Formula & Space group & System & Method & Remark & Calculated VBM–CBM gap [eV] & measured \\
\hline
tetragonal ordered Cd0.25Zn0.75Se & I-42m & - & r2SCAN & - & 1.6 & Cd0.25Zn0.75Se (alloy, F-43m): band gap 2.46 eV (film, 15 K, photoluminescence) \\
tetragonal Tl2HgSiSe4 & I-42m & +2.4% shear strain between [110] and [001] & r2SCAN & - & 1.2 & - \\
Li8GeO6 & P63cm & - & r2SCAN & - & 4.4 & - \\
monoclinic ordered CuGa0.5Al0.5SeS & C2 & - & HSE06 & - & 2.2 & - \\
rhombohedral KSr3Pb3Cl13 & R3 & - & G0W0 with spin-orbit coupling & - & 5.6 & - \\
monoclinic HgAu2Te2 & C2/m & - & HSE06 & - & 0.4 & - \\
triclinic HfPtSe4 & P1 & - & HSE06+D3(BJ) & - & 1.0 & - \\
tetragonal Zr2PdZn2(101) slab & P4/mbm & 10.0 Å film & OFR2 & - & 0.0 & - \\
trigonal ordered In0.5Ga0.5Se0.5Te0.5 & P3m1 & -1% biaxial strain in the (0001) plane & HSE06+D3 & - & 1.1 & - \\
hexagonal NbMnAl & P63/mmc & spins alternating (0001) planes & r2SCAN & - & 0.0 & - \\
orthorhombic NaH2I & Pmmn & - & HSE06 & - & 5.1 & - \\
orthorhombic Sr3OTe2 & Pnma & - & r2SCAN & - & 2.5 & - \\
monoclinic Bi2OSe2 & C2/m & - & DD-r²SCANH & - & 1.5 & - \\
orthorhombic Sc5BiTe4(010) slab & Immm & 11.7 Å film & EV93 & - & 0.0 & - \\
ZrTiTe3 & P21/m & (010) surface, 7.6 Å film & SCAN+rVV10 & doubtful: the gap is so narrow that the bands may be crossed or inverted & 0.1 & - \\
orthorhombic bismuth selenide chloride & Pnma & - & r²SCAN+rVV10 & - & 2.1 & - \\
Ra3ZnO4 & R-3c & - & r2SCAN & - & 2.1 & - \\
tetragonal NaLi2AsSe4 & I-42m & - & HSE06 & - & 1.8 & - \\
tetragonal MoNiPdPt & P4mm & - & r2SCAN & - & 0.0 & - \\
Mg3Pd4Ga2 & P-3m1 & - & HSE12 & - & 0.0 & - \\
trigonal LiBaYCl6 & P-31c & - & r²SCAN+rVV10 & - & 5.7 & - \\
CoAuS2 & R-3m & - & HSE06 & - & 1.3 & - \\
GaAl2P3 & Cc & +2% uniaxial strain along [100], other dimensions held & EV93 & - & 2.1 & - \\
monoclinic K2AgAuS2(100) slab & C2/m & 12.1 Å film & HSE06 & - & 2.9 & - \\
cubic AlCr2S4 & Fd-3m & - & r2SCAN & - & 0.0 & - \\
trigonal NaMgCuF6 & P312 & - & PBEsol & - & 1.1 & - \\
monoclinic AuHfTiO5 & P2/m & - & r²SCAN+U & - & 0.2 & - \\
rhombohedral Mg2P2Se6 & R-3 & - & HSE06 & - & 3.0 & - \\
rhombohedral Mg5HgSSe5 & R3 & - & r2SCAN & - & 2.3 & - \\
orthorhombic BaGa2Te2Se2 & Cccm & - & HSE06 & - & 1.8 & - \\
rhombohedral cesium triiodogermanate & R3m & - & HSE06 & - & 1.1 & band gap 1.63 eV \\
orthorhombic Ta4CN3 & Pmm2 & - & r2SCAN & - & 0.0 & - \\